First-principles data

[DD-r²SCANH with spin-orbit coupling] SrC4O4 (I-4m2, #119): excess of the least direct gap over the band gap by DD-r2SCANH = 0.00 eV
[r²SCAN+U] Al2Mn7O10 (C2, #5): largest atomic moment = 4.01 μB, magnetisation = 0.00 T, lead of parallel spins over the best other order = -139 meV per magnetic atom
[r2SCAN meta-GGA] Ir3GdSi2 (P6/mmm, #191): bulk modulus = 223 GPa
[r2SCAN meta-GGA] Cu2SrP4 (I4/mmm, #139): density = 4.35 g/cm³, states at Fermi level = 0.26 per eV per atom
[MACE-MPA-0 (machine-learned potential)] monoclinic CuF2 (P2_1/c, #14), -4.5% strain applied along the [001] axis (remark: not the ground state): energy relative to the unstrained cell = 6.378 meV/atom, uniaxial stress, positive in tension = -3.686 GPa
[VASP (LDA)] Si junction formed by driving in As from a 45 nm, 4×10²⁰ cm⁻³ doped layer into a background of 3×10¹⁷ cm⁻³ B at 1250 °C for 0.001 s with the interstitial population scaled by 5: drive-in = 2.32 nm, sheet resistance = 122 Ω/sq, slope at the junction = 0.343 nm/decade, active dopant at the surface = 27.0 10¹⁹ cm⁻³
[r2SCAN meta-GGA] Mn2KAsS (Cmcm, #63): energy above competing phases = -31 meV/atom
[DFT (PBE)] PtW (P4/mmm, #123), (110) face: work function = 4.67 eV
[r2SCAN meta-GGA] U9B2N9 (P3m1, #156) (remark: the magnetic order is undecided): largest atomic moment = 1.59 μB, magnetisation = 0.61 T, size of the spin polarisation at Fermi level = 59 %, lead of parallel spins over the best other order = 0.0 meV per magnetic atom
[r2SCAN meta-GGA] Th3Ge2 (P4/mbm), (110) surface: surface energy = 1.46 J/m²
[r²SCAN+rVV10] ordered W0.5Mo0.5Se2 (P-6m2, #187): lowest optical phonon at the zone centre (negative if imaginary) = 23.33 cm⁻¹
[r²SCAN+U] TiFeSr2O6 (Fm-3m, #225): density = 5.31 g/cm³, energy above competing phases = 36 meV/atom, states at Fermi level = 0.13 per eV per atom
[DFT (PBEsol)] KNbO2 (P63/mmc): formation energy = -2.24 eV per atom
[r²SCAN+U] Na2MnGeO4 (Pc): volume = 13.9 Å³ per atom
[DFT (PBEsol)] hcp Ag (P63/mmc), +0.5% biaxial strain in the (0001) plane: resistivity times mean free path, ρλ (in the basal plane) = 7.956 10⁻¹⁶ Ω m², resistivity times mean free path, ρλ (along c) = 8.697 10⁻¹⁶ Ω m², mean in-plane stress, positive in tension = 0.943 GPa
[r2SCAN meta-GGA] alpha-LiAlO2 (R-3m), +0.8% biaxial strain in the (11-20) plane: volume = 8.1 Å³ per atom; vs measured: unstrained LiAlO2 (P41212): volume = 10.52 Å³/atom (diffraction)